Holes in CaSnTeO6 (P-31c) was studied in HSE06 + SOC (remark: The holes are so heavy that they may hop rather than move in bands, which the calculation assumes), where its highest power factor normalised by the relaxation time at 300 K equals 11 ×10¹⁰ W/(m K² s).
ScPtSb(100) with a cadmium oxide (100) overlayer was studied in r2SCAN+rVV10, where its work of separation equals 1.43 J m-2 and its minimum distance across the interface d_min equals 2.03 Å.
Within r2SCAN, Pb4S3Te (Amm2, No. 38) is found to have a formation energy per atom of -0.6 eV atom⁻¹.
Within r2SCAN, GaNaGe2O6 clinopyroxene is found to have a magnitude of CQ(Ga) of 6.66 MHz, a highest Ga NQR frequency of 3.35 MHz, an electric field gradient Vzz at Ge of -6.50 ×10²¹ V/m², a η of the EFG at Ge of 0.35, a magnitude of CQ(Ge) of 30.8 MHz and a highest Ge NQR frequency of 5.08 MHz.
Within r2SCAN+U+rVV10, Cu2LiCs2Br6 (C2/m, No. 12) is found to have a shortest Cu–Br bond length of 2.38 Å, a shortest Li–Br bond length of 2.67 Å and a shortest Cs–Br bond length of 3.76 Å.
BiPd4As2 (P4_2/mnm, No. 136) was studied in r2SCAN, where its C_abs/V of a small sphere in water (400–700 nm) equals 17 μm²/μm³ and its C_abs/V of a small sphere in water (700–1350 nm) equals 3.8 μm²/μm³.
BaAlV2O8 (P-3m1) was studied in r2SCAN, where its per-atom electron population of the occupied O(2p) states equals 4.9 and its occupied O 2p band centre relative to EF equals -2.13 eV.
Within HSE06, the (201) face of NdHO (P4/nmm, No. 129) (top layer H3O3, then HO, from the bulk band edges) (remark: 4f levels left out) is found to have a surface ionisation energy of 5.7 eV.
Experiment gives InMnNi2 (Fm-3m) an ordered moment of 0.2 μB (for Ni, 50 K, neutron powder diffraction) and an ordered moment of 3.7 μB (for Mn, 15 K, XMCD). Heusler InMnNi2 was studied in rev-vdW-DF2, where its spin contribution to the Ni magnetic moment equals 0.33 Bohr magnetons and its spin contribution to the Mn magnetic moment equals 3.47 Bohr magnetons.
Fe2AlGaGe2 (P4mm) was studied in r2SCAN, where its atomic volume equals 14 Å³ per atom.
Within r2SCAN, CaLa2Pt4Ga3 (P-4m2) is found to have a C_abs/V of a small sphere in water (400–700 nm) of 20 μm²/μm³ and a C_abs/V of a small sphere in water (700–1350 nm) of 7.8 μm²/μm³.
CrSiAsO (Pmc2_1, No. 26) (at 600 K) was studied in r2SCAN, where its frequency ω at which the normalized cumulative κL reaches 50% equals 59 1/cm and its frequency ω at which the normalized cumulative κL reaches 90% equals 186 1/cm.
Within r2SCAN, Mo2C (R-3m, No. 166) is found to have a phonon energy at which the cumulative resistivity at 77 K reaches 50% of its total of 21 meV.
Al2Co3W (P4/mmm, No. 123) (-1.5% biaxial strain in the (001) plane) was studied in r2SCAN, where its lowest optical phonon frequency at Γ (imaginary shown as negative) equals 126.5 1/cm.
Within r2SCAN, Li5Br4Cl (P3m1, No. 156) is found to have a conduction-band effective mass parallel to the ab plane of 0.46 m0 and a me*[001] of 2.5 m0.
Within r2SCAN, Zn2Ta3N2 (P6_3/mmc, No. 194) is found to have a formation energy per atom of -0.7 eV atom⁻¹.
Within r2SCAN+rVV10, Pm-3m PdCu3(110) on Fm-3m TiC(100) is found to have a work of separation of 2.57 J m-2, a minimum distance across the interface d_min of 1.93 Å and a work function difference (film minus the substrate) of -0.176 eV.
Within r2SCAN with HSE06 band edges, β-Ga2O3(100) covered by PtCoO2 (remark: this method failed its lab check) is found to have an n-type barrier height of 3.12 eV and a p-type barrier height of 1.07 eV.
Within r2SCAN, In2TlZr3 (P4/mmm, No. 123) is found to have a per-atom electron population of the occupied In(5s) states of 1.1, an occupied In 5s band centre relative to EF of -6.17 eV, a per-atom electron population of the occupied In(5p) states of 2.3 and an occupied In 5p band centre relative to EF of -2.78 eV.
Within HSE06, CoCd2O4 (P2_1/c, No. 14) is found to have a calculated minimum vertical gap between the valence and conduction bands of 1.94 eV.
AlFePt2 (I4/mmm, No. 139) was studied in r2SCAN, where its density ρ equals 13.78 g/cm³, its formation energy with respect to competing phases equals 44 meV per atom, its cohesive energy per atom equals 5.58 eV atom⁻¹ and its total DOS at the Fermi energy equals 0.40 per eV per atom.
Within r2SCAN+U, silver jarosite (AgFe3S2O14H6) is found to have a magnitude of CQ(H) of 0.260 MHz, a highest H NQR frequency of 0.199 MHz, an electric field gradient Vzz at S of -1.73 ×10²¹ V/m², a η of the EFG at S of 0.01, a magnitude of CQ(S) of 2.91 MHz and a highest S NQR frequency of 1.45 MHz.
Within r2SCAN, Sc2NiIr (P4/mmm) is found to have a plasma frequency ωp of 5.59 eV, a vF,rms of 6.48 ×10⁵ m/s, an interconnect figure of merit ρλ of 10.4 ×10⁻¹⁶ Ω m², a minimum unscreened plasma frequency of 4.72 eV, a maximum plasma energy ħω_p of 5.97 eV and a ρλ along the most favorable axis of 9.16 ×10⁻¹⁶ Ω m².
Within HSE06, Cr2SrBaO8 (R-3, No. 148) is found to have a calculated band gap of 4.6 eV.